How well do first-principles methods describe rock-salt RbBr?

Band gap: measured: 7.2 eV (NaCl structure); 7.7 eV (single crystal); 7.4 eV (rocksalt); 6.6 eV (optical gap, lowest absorption peak) | calculated: GW (G₀W₀@PBE) 6.78 eV; hybrid DFT (HSE06) 5.44 eV; HSE06@PBE 5.47 eV; DFT (PBE) 4.19 eV; PW91+SOC 4.14 eV; PBEsol-1/2, on the r²SCAN+rVV10 structure 6.66 eV; GW (G₀W₀@LDA) 6.68 eV; GW (G₀W₀@PBEsol) 6.82 eV; DFT (r2SCAN) 4.89 eV; DFT (PBEsol) 4.22 eV; PBE0 6.11 eV; AM05 4.31 eV; DFT-LDA 4.16 eV; B3LYP 5.56 eV
Cohesive energy: measured: 141.6 kcal/mol, or 3.07 eV per atom (298 K); 140.8 kcal/mol, or 3.053 eV per atom | calculated: diffusion Monte Carlo, on the r²SCAN+rVV10 structure 3.15 eV/atom; AFQMC, on the r²SCAN+rVV10 structure 3.14 eV/atom; DFT (PBE) 2.85 eV/atom; r²SCAN+rVV10 3.14 eV/atom; DFT (r2SCAN) 3.03 eV/atom
LO phonon: measured: 127 cm⁻¹ (infrared reflectivity oscillator fit) | calculated: r²SCANh 125 cm⁻¹; BLYP 111 cm⁻¹; r²SCAN0 126 cm⁻¹; B3LYP 116 cm⁻¹; DFT-LDA 132 cm⁻¹; DFT (r2SCAN) 124 cm⁻¹; r²SCAN+D4 126 cm⁻¹; DFT (PBE) 116 cm⁻¹; PBE0 120 cm⁻¹; r²SCAN+rVV10 130 cm⁻¹; PBE+D3 124 cm⁻¹; DFT (PBEsol) 122 cm⁻¹; r²SCAN+D3 129 cm⁻¹; hybrid DFT (HSE06) 120 cm⁻¹
Poisson's ratio: measured: 0.297 (rock salt, single crystal, 300 K, Hill average of measured single-crystal constants, ultrasonic pulse); 0.298 (rock salt, single crystal, 295 K, Hill average of single-crystal constants, ultrasonic pulse); 0.301 (rock salt, single crystal, 300 K, Hill average of measured single-crystal constants, ultrasonic pulse); 0.267 (298.15 K) | calculated: optB86b-vdW 0.294; B3LYP 0.264; PBE0 0.275; vdW-DF2 0.288; MS2 0.283; BEEF-vdW 0.272; hybrid DFT (HSE06) 0.275; DFT-LDA 0.307; DFT (r2SCAN) 0.284; revPBE 0.255; HSE06+D3 0.298; DFT (PBEsol) 0.286; rVV10 0.302; AM05 0.265
Heat capacity at 300 K: measured: 52.84 J/(mol K) (heat capacity, 298 K); 52.76 J/(mol K) (heat capacity, 298.15 K); 52.8 J/(mol K) (heat capacity, 298.15 K, evaluated compilation); 51.2 J/(mol K) (heat capacity, 283 K) | calculated: DFT-LDA 51.2 J/(K mol RbBr); DFT (PBEsol) 52.2 J/(K mol RbBr); DFT (PBE) 52.68 J/(K mol RbBr); PET-OMAD-S (machine-learned potential) 52.6 J/(K mol RbBr); a learned potential, quasi-harmonic to first order, at constant pressure, on a structure that the potential relaxed and DFT didn't 51.4 J/(K mol RbBr)
C44: measured: 3.76 GPa (300 K); 3.82 GPa | calculated: DFT (r2SCAN) 4 GPa; DFT (PBEsol) 3.99 GPa; PET-OMAD-S (machine-learned potential) 3.99 GPa; r²SCAN+D3 3.7 GPa; vdW-DF-cx 3.5 GPa; PBE0 4.3 GPa; revTPSS 4.1 GPa; revPBE 4.2 GPa; AM05 4.3 GPa; hybrid DFT (HSE06) 4.3 GPa; DFT (PBE) 4.17 GPa; BLYP 4.4 GPa; DFT-LDA 3.82 GPa; r²SCAN+D4 3.9 GPa